Calculated properties

We ran r2SCAN on Rb3CaPb2F9 in P-3m1 and found that its electron effective mass in the ab plane is 1.4 m₀ and its effective mass of electrons along the crystallographic c axis is 1.4 m₀.
When amorphous W63Zr29N8 is calculated with r2SCAN (remark: a learned potential made the glass), the density ρ is 13.606 g/cm³, the CN_avg is 12.073, the average bond distance is 2.936 angstrom and the E_form is 0.104 eV per atom.
We ran r2SCAN+SOC on rhombohedral Fe3Co3Si2 in R3m and found that its spin magnetization μ₀M is 1.48 T. Experiment gives Fe1.5Co1.5Si (alloy, Fm-3m) a saturation moment per atom of 1.405 μB (1.8 K, SQUID magnetometry).
We ran r2SCAN+rVV10 on monoclinic KIn5I6 in C2/m and found that its number of 3p electrons per potassium atom in filled states is 6.0, its potassium 3p band centre (filled states only, valence band top at zero) is -14.05 eV, its number of 5s electrons per indium atom in filled states is 1.9, its indium 5s band centre (filled states only, valence band top at zero) is -3.25 eV, its number of 5p electrons per indium atom in filled states is 1.0 and its number of 5p electrons per iodine atom in filled states is 5.3.
We ran HSE06+SOC on monoclinic CaBiO3 in P21/c and found that its thermoelectric power of the undoped crystal at 900 K is -243 uV/K.
We ran r2SCAN on Y2ZnGa in Fm-3m and found that its NN Y–Ga separation is 3.08 angstrom and its NN Y–Zn separation is 3.08 angstrom.
We ran r2SCAN on the Pd 3d XPS peak of rhombohedral LaPd4CuIn2 in R-3m (reference: palladium, in space group 225) and found that its binding energy relative to the Fermi level is 336.29 eV, its shift in binding energy is 1.21 eV, its initial-state BE shift is 0.49 eV and its final-state part of the XPS binding energy shift is 0.72 eV.
We ran r2SCAN on Sc2HfRu3Ge3 in Amm2 and found that its NN Ru–Ge separation is 2.47 angstrom, its NN Sc–Ge separation is 2.73 angstrom and its NN Hf–Ge separation is 2.76 angstrom.
We ran HSE06+SOC on holes in SrCaZnAs2 in Cmc21 and found that its maximum power factor per unit relaxation time (PF/τ) at 300 K is 4.1 ×10¹⁰ W/(m K² s), its maximum power factor per unit relaxation time (PF/τ) at 600 K is 14 ×10¹⁰ W/(m K² s) and its maximum power factor per unit relaxation time (PF/τ) at 900 K is 27 ×10¹⁰ W/(m K² s).
We ran PBEsol on tetragonal ordered Rb0.5Li0.5Br in P4/nmm (remark: without LO-TO splitting) and found that its maximum zone-center phonon frequency (no LO-TO splitting) is 369 cm⁻¹.
When triclinic KHg2ScCl8 in P-1 is calculated with r2SCAN+rVV10, the mean Bader atomic volume of potassium is 21.4 Å³, the mean Bader atomic volume of mercury is 23.0 Å³, the mean Bader atomic volume of scandium is 9.7 Å³ and the mean Bader atomic volume of chlorine is 31.0 Å³.
We ran r2SCAN on monoclinic Ba2PtIn2 in C2/m and found that its DOS at E_F is 0.70 per eV per atom.
We ran r2SCAN+rVV10 on Ag3(AsF6)I2 in C2/m and found that its convex hull distance ΔE_hull is 0.0 meV atom⁻¹, its atomization energy per atom is 3.23 eV per atom, its density ρ is 5.52 g/cm³ and its formation energy E_f calculated with spin–orbit coupling (SOC) is -1.494 eV per atom.
When monoclinic C10H20O2 in P21 is calculated with r2SCAN+rVV10, the single-crystal elastic constant C46 is -0.5 GPa.
We ran PBEsol ΔSCF, scaled to measurement on tetragonal Ba3Si2O5Br4 in P4212 (remark: in a strongly distorted host) and found that its estimated lowest 4f→5d absorption energy of Ce³⁺ is 3.77 eV.
We ran r2SCAN on tetragonal CaGaSn2 in P4/mmm and found that its CIE 1976 lightness is 91, its colour parameter a* is -1, its CIELAB b* is -1 and its C*_ab is 1.